Computed values

Task: estimate the r2SCAN result for Sc6Rh5Ir (space group Cmmm).
Answer: formation energy relative to the convex hull 2 meV per atom, crystal binding energy relative to isolated atoms 5.96 eV/atom, electronic DOS g(E_F) 0.26 per eV per atom, Sommerfeld constant without mass enhancement 7.3 mJ/(mol K²), crystal density 8.17 g cm⁻³ and ΔE_f with SOC -1.080 eV/atom

Measurements on YBi2Cu2O4Se2 (I4/mmm) find a Sommerfeld coefficient of 3.6 mJ/(mol K²) (in a sample slightly short of selenium, at a low temperature, from the heat capacity, on a polycrystal).
Task: estimate the r²SCAN+rVV10 result for YBi2Cu2O4Se2 (space group I4/mmm).
Answer: formation energy relative to the convex hull 0.0 meV per atom, crystal binding energy relative to isolated atoms 4.72 eV/atom, electronic DOS g(E_F) 0.20 per eV per atom, Sommerfeld constant without mass enhancement 5.2 mJ/(mol K²), crystal density 7.80 g cm⁻³ and ΔE_f with SOC -1.503 eV/atom

Q: What does r2SCAN give for MgAu6Zn2 (space group P-3m1)?
A: The formation energy relative to the convex hull is 59 meV per atom, the crystal binding energy relative to isolated atoms is 3.03 eV/atom, the electronic DOS g(E_F) is 0.26 per eV per atom, the Sommerfeld constant without mass enhancement is 5.49 mJ/(mol K²), the crystal density is 14.77 g cm⁻³ and the ΔE_f with SOC is -0.234 eV/atom.

Q: What does r2SCAN give for Mn2Rh4Ir3 (space group C2/m)?
A: The formation energy relative to the convex hull is 8 meV per atom, the crystal binding energy relative to isolated atoms is 5.72 eV/atom, the electronic DOS g(E_F) is 0.94 per eV per atom, the Sommerfeld constant without mass enhancement is 19.98 mJ/(mol K²), the crystal density is 14.66 g cm⁻³ and the ΔE_f with SOC is -0.221 eV/atom.